First-principles data

When AlSb (F-43m) is measured, the linear thermal expansion coefficient is 4.2 10⁻⁶/K (sphalerite, 300 K), the Grüneisen parameter is 0.6 (high-temperature value, thermal expansion), the heat capacity is 11.07 cal/(mol K) (298 K) and the standard entropy is 64.9 J/(mol K) (cubic, 298 K). At the PET-OMAD-S (machine-learned potential) level, AlSb (F-43m) shows an average linear CTE at 300 K of 2.537 ppm/°C, a Gruneisen gamma at 300 K of 0.293, a constant-pressure heat capacity at 300 K of 45.50 J/(mol K) and an absolute entropy at 298.15 K of 65.10 J/(mol K).

Experiment gives Li2O (Fm-3m) a linear thermal expansion coefficient of 33.6 10⁻⁶/K (300 to 1280 K, mean linear coefficient), a heat capacity of 54.09 J/(mol K) (298.15 K, evaluated compilation) and a standard entropy of 37.7 J/(mol K) (cubic, 298 K). According to PBE, antifluorite Li2O has a minimum optical phonon frequency ω_min at the Γ point (imaginary modes negative) of 424.7 cm⁻¹, an average linear CTE at 300 K of 21.58 ppm/°C, a Gruneisen gamma at 300 K of 1.441, a constant-pressure heat capacity at 300 K of 54.87 J/(mol K) and an absolute entropy at 298.15 K of 38.49 J/(mol K).

According to PBEsol, B4As3N (P-43m) has an average linear CTE at 300 K of 4.463 ppm/°C, a Gruneisen gamma at 300 K of 0.968, a constant-pressure heat capacity at 300 K of 129.68 J/(mol K) and an absolute entropy at 298.15 K of 107.20 J/(mol K).

According to PBEsol, harmonic, at constant volume, CsKNaSb (F-43m) (element: Na) has a PBEsol harmonic phonon heat capacity C_V at 298 K of 98.0 J/(mol K).

According to a learned potential, quasi-harmonic to first order, at constant pressure, on a structure that the potential relaxed and DFT didn't, TaRhGe (Pnma) has a heat capacity at constant pressure at 300 K by a learned potential of 70.8 J/(mol K).

When ZnTe (F-43m) is measured, the linear thermal expansion coefficient is 8.2 10⁻⁶/K (300 K). When ZnTe (cubic, F-43m) is measured, the heat capacity is 51 J/(mol K) (300 K). When ZnTe (zincblende, F-43m) is measured, the Grüneisen parameter is 0.07 (low-temperature limit, from thermal expansion) and the standard entropy is 18.68 cal/(mol K) (298 K). According to PBEsol, ZnTe (R3m) has an average linear CTE at 300 K of 7.777 ppm/°C, a Gruneisen gamma at 300 K of 0.827, a constant-pressure heat capacity at 300 K of 48.34 J/(mol K) and an absolute entropy at 298.15 K of 81.98 J/(mol K).

According to a learned potential, harmonic, at constant volume, on a structure that the potential relaxed and DFT didn't, LiNiH3 (Pm-3m) has a harmonic heat capacity at 298 K by a learned potential of 69.0 J/(mol K).

According to PET-MAD, by thermodynamic integration, CsIn3O5 (Pnma) has a T_m (universal MLIP) of 1743 K, a heat of fusion by a universal potential of 144.9 kJ/mol and a relative volume change upon melting from a universal machine-learning interatomic potential of 14.0 %.

According to r2SCAN, harmonic, SrPa2O6 (Immm) has a high-to-low edge ratio of the lowest-lying vibrational band gap at the r2SCAN level (1 if no gap opens) of 1, a zero-point vibrational energy (ZPVE) from the r2SCAN meta-GGA of 58.4 meV atom⁻¹ and a r2SCAN phonon entropy S_ph(298 K) of 193.5 J/(mol K).

According to PET-OMAD-S (machine-learned potential), GaAl3As4 (P-43m) has a minimum optical phonon frequency ω_min at the Γ point (imaginary modes negative) of 76.70 cm⁻¹, an average linear CTE at 300 K of 4.437 ppm/°C, a Gruneisen gamma at 300 K of 0.541, a constant-pressure heat capacity at 300 K of 180.00 J/(mol K) and an absolute entropy at 298.15 K of 236.64 J/(mol K).

When CuInTe2 (I-42d) is measured, the linear thermal expansion coefficient is 7.1 10⁻⁶/K and the standard entropy is 180.8 J/(mol K) (298 K, integrated from measured Cp, low-temperature calorimetry). According to PET-OMAD-S (machine-learned potential), chalcopyrite CuInTe2 has an average linear CTE at 300 K of 7.561 ppm/°C, a Gruneisen gamma at 300 K of 0.815, a constant-pressure heat capacity at 300 K of 97.24 J/(mol K) and an absolute entropy at 298.15 K of 175.88 J/(mol K).

According to PET-OMAD-S (machine-learned potential), B3N2As (I-4m2) has an absolute entropy at 298.15 K of 48.612 J/(mol K).